Laboratory data

formula & method & cell volume \\
\hline
RbSm2CuSe4 (Cmcm, 32 atoms per cell, 153 K, diffraction) & experiment & 864.3 Å³, or 27.01 Å³ per atom \\
LaAs2 (Cc, Z = 16, 295 K, diffraction) & experiment & 1195 Å³, or 24.90 Å³ per atom \\
PtTe2 (CdI2 type, P-3m1, 3 atoms per cell, 1143 K) & experiment & 75.5 Å³, or 25.17 Å³ per atom \\
Cs2TiI6O18 (R-3, hexagonal axes, Z = 3, 296 K, diffraction) & experiment & 1373 Å³, or 16.96 Å³ per atom \\